CdTc₂O₆S₂ (space group #164) by r²SCAN with independent particles and HSE06's gap => electronic permittivity by independent particles 4.92, spread of the onset of absorption between polarisations 0.06 eV, limiting solar efficiency of a film 500 nm thick 7.8 %, absorption coefficient at 589 nm 0.00 per μm
AgMoO₂(AsO₄) (space group #19) by r²SCAN with independent particles and HSE06's gap => electronic permittivity by independent particles 4.32, Abbe number 16.3, spread of the onset of absorption between polarisations 0.03 eV, absorption coefficient at 589 nm 0.00 per μm
Cs2AgP (space group Cmcm), gap: HSE06, wavelength: 589, thickness: 500 by PBE with independent particles and HSE06's gap => electronic permittivity by independent particles 6.67
LiSr2ReO6 (space group R-3) by r²SCAN with independent particles and HSE06's gap => electronic permittivity by independent particles 4.92, Abbe number 13.1, spread of the onset of absorption between polarisations 0.01 eV, limiting solar efficiency of a film 500 nm thick 1.1 %, absorption coefficient at 589 nm 0.00 per μm
Ruddlesden-Popper strontium orthotitanate (space group #139) by r²SCAN with independent particles and HSE06's gap => electronic permittivity by independent particles 4.21, Abbe number 24.1, absorption coefficient at 589 nm 0.00 per μm [lab value: electronic permittivity = 4.5 (powder, infrared reflectivity fit)]
Ga₂Se₂S (space group #9) by r²SCAN+rVV10 with independent particles and r²SCAN+rVV10's gap => electronic permittivity by independent particles 7.01, spread of the onset of absorption between polarisations 0.33 eV
sodium tin bromide NaSn₂Br₅ (space group #11) by r²SCAN+rVV10 with independent particles and HSE06's gap => electronic permittivity by independent particles 4.56, Abbe number 13.2, spread of the onset of absorption between polarisations 0.63 eV, limiting solar efficiency of a film 500 nm thick 2.6 %, absorption coefficient at 589 nm 0.00 per μm
magnesium cadmium tin phosphide MgCdSn₂P₄ (space group #17) by r²SCAN with independent particles and r²SCAN's gap => electronic permittivity by independent particles 9.64, spread of the onset of absorption between polarisations 0.11 eV
Rb₂TeI₂Cl₄ (space group #2), gap: HSE06, wavelength: 589, thickness: 500 by r²SCAN+rVV10 with independent particles and HSE06's gap => electronic permittivity by independent particles 4.73
tetragonal cesium tin triiodide by r²SCAN+rVV10 with independent particles and HSE06's gap => electronic permittivity by independent particles 7.15, spread of the onset of absorption between polarisations 0.32 eV, absorption coefficient at 589 nm 18.82 per μm
CdInCl3 (space group Pnma) by r²SCAN+rVV10 with independent particles and HSE06's gap => electronic permittivity by independent particles 4.39, Abbe number 13.1, spread of the onset of absorption between polarisations 0.81 eV, limiting solar efficiency of a film 500 nm thick 3.5 %, absorption coefficient at 589 nm 0.00 per μm
antimony selenoiodide (space group #12), gap: own, wavelength: 589, thickness: 500 by r²SCAN+D4 with independent particles and r²SCAN+D4's gap => electronic permittivity by independent particles 10.79
rubidium titanium arsenide Rb₂TiAs₂ (space group #72), gap: HSE06, wavelength: 589, thickness: 500 by r²SCAN+rVV10 with independent particles and HSE06's gap => electronic permittivity by independent particles 7.79
SnTa2O6 (space group C2/c) by r²SCAN+rVV10 with independent particles and HSE06's gap => electronic permittivity by independent particles 5.38, Abbe number 15.0, spread of the onset of absorption between polarisations 0.28 eV, limiting solar efficiency of a film 500 nm thick 3.3 %, absorption coefficient at 589 nm 0.00 per μm
CsYCdSe3 (space group Cmcm), gap: own, wavelength: 589, thickness: 500 by r²SCAN+rVV10 with independent particles and r²SCAN+rVV10's gap => electronic permittivity by independent particles 5.66
antifluorite Rb2Te (space group Fm-3m) by r²SCAN with independent particles and HSE06's gap => electronic permittivity by independent particles 3.44, Abbe number 7.8, spread of the onset of absorption between polarisations 0.00 eV, limiting solar efficiency of a film 500 nm thick 5.6 %, absorption coefficient at 589 nm 0.00 per μm
cesium platinum antimonide Cs₂PtSb₂ (space group #63) by r²SCAN+rVV10 with independent particles and r²SCAN+rVV10's gap => electronic permittivity by independent particles 10.59, spread of the onset of absorption between polarisations 0.16 eV
lithium aluminum tin arsenide LiAlSn₂As₄ (space group #82) by r²SCAN+rVV10 with independent particles and HSE06's gap => electronic permittivity by independent particles 10.29, spread of the onset of absorption between polarisations 0.06 eV, absorption coefficient at 589 nm 7.03 per μm
potassium sodium barium phosphide K₂Na₂BaP₂ (space group #166) by r²SCAN+rVV10 with independent particles and HSE06's gap => electronic permittivity by independent particles 6.63, spread of the onset of absorption between polarisations 0.01 eV, absorption coefficient at 589 nm 7.89 per μm
Li2Ge3ON4 (space group Pca21) by r²SCAN+rVV10 with independent particles and HSE06's gap => electronic permittivity by independent particles 4.16, Abbe number 35.3, spread of the onset of absorption between polarisations 0.50 eV, absorption coefficient at 589 nm 0.00 per μm
lithium copper fluoride LiCuF₂ (space group #166) by an independent-particle absorption spectrum (r²SCAN+rVV10, shifted to HSE06's gap) => electronic permittivity by independent particles 3.48, Abbe number 16.6, spread of the onset of absorption between polarisations 0.14 eV, theoretical height of the onset of absorption above the band gap 1.10 eV
zirconium titanium oxide ZrTi₂O₆ (space group #60) by r²SCAN with independent particles and HSE06's gap => electronic permittivity by independent particles 5.25, Abbe number 26.0, spread of the onset of absorption between polarisations 0.07 eV, absorption coefficient at 589 nm 0.00 per μm
MgTa2O3N2 (space group Cmcm) by r²SCAN with independent particles and HSE06's gap => electronic permittivity by independent particles 5.46, Abbe number 15.6, spread of the onset of absorption between polarisations 0.56 eV, limiting solar efficiency of a film 500 nm thick 1.9 %, absorption coefficient at 589 nm 0.00 per μm
AgCaTeF (space group P4/nmm) by r²SCAN+rVV10 with independent particles and HSE06's gap => electronic permittivity by independent particles 6.52, spread of the onset of absorption between polarisations 0.86 eV, limiting solar efficiency of a film 500 nm thick 15.7 %, absorption coefficient at 589 nm 0.00 per μm